Computed values

When ScHf$_2$N$_3$ (space group No. 71) is calculated with DFT-r2SCAN, the volume is 11.5 Å3/atom.

We ran DFT-r2SCAN on MnAg$_2$Au (space group No. 119) and found that its volume is 16.9 Å3/atom.

When Y$_4$RhSb (space group No. 15) is calculated with DFT-r2SCAN, the volume is 27.7 Å3/atom.

We ran DFT-r2SCAN on Ru$_4$Ni$_5$ (space group No. 139) and found that its volume is 11.9 Å3/atom.

When Ba$_2$LaGeSe$_5$ (space group No. 36) is calculated with r2SCAN+rVV10, the volume is 30.7 Å3/atom.

We ran DFT-r2SCAN on CsIn(SO$_4$)$_2$ (space group No. 147) and found that its volume is 16.1 Å3/atom.

We ran r2SCAN+rVV10 on CuNbTe$_2$ (space group No. 11) and found that its volume is 22.3 Å3/atom.

We ran DFT-PBEsol on CuAg$_3$Zn$_2$Si$_2$S$_8$ (space group No. 1) (-2% uniaxial deformation along [010]) and found that its volume is 19.4 Å3/atom.

We ran r2SCAN+D4 on Cs$_3$AsS$_3$ (space group No. 160) and found that its volume is 34.8 Å3/atom.

When Ag$_6$InGa$_8$ (space group No. 148) is calculated with DFT-r2SCAN, the volume is 18.3 Å3/atom.

When CdZnAsBr (space group No. 160) is calculated with r2SCAN+rVV10, the volume is 27.0 Å3/atom.

When Mg$_4$Ag$_5$ (space group No. 193) is calculated with DFT-r2SCAN, the volume is 18.1 Å3/atom.

We ran AM05 on TiSi5C6 (space group P3m1) and found that its volume is 10.7 Å3/atom.

We ran HSEsol on AgIn27As27I (space group R3) and found that its volume is 27.9 Å3/atom.

We ran revTPSS on Al$_3$BP$_4$ (space group No. 38) and found that its volume is 18.3 Å3/atom.

We ran DFT-r2SCAN on Sr$_3$Zn$_8$ (space group No. 71) and found that its volume is 22.8 Å3/atom.

When BaInBrCl$_2$ (space group No. 11) is calculated with r2SCAN+rVV10, the volume is 33.4 Å3/atom.

We ran r2SCAN+rVV10 on a substitutionally disordered alloy of HfSe$_{0.741}$S$_{1.259}$ (space group No. 164) and found that its volume is 23.5 Å3/atom.

When half-Heusler TbNiSb is calculated with DFT-r2SCAN, the volume is 21.2 Å3/atom. Experiment gives it a volume of 21.11 Å³/atom (diffraction).

We ran DFT-r2SCAN on BeZn2CdSeTe3 (space group Pm) (at 2 GPa) and found that its volume is 26.1 Å3/atom.

When LaCuAs$_2$ (space group No. 129) is calculated with DFT-r2SCAN, the volume is 20.9 Å3/atom.

We ran DFT-r2SCAN on Fe$_3$Pt (space group No. 225) and found that its volume is 13.0 Å3/atom. In the lab, Fe3Pt (Pm-3m) shows a volume of 12.97 Å³/atom (diffraction).

We ran DFT-r2SCAN on LiMnIrO$_6$ (space group No. 5) and found that its volume is 10.6 Å3/atom.

We ran DFT-r2SCAN on LiSn$_4$Se$_4$S$_4$ (space group No. 216) and found that its volume is 24.1 Å3/atom.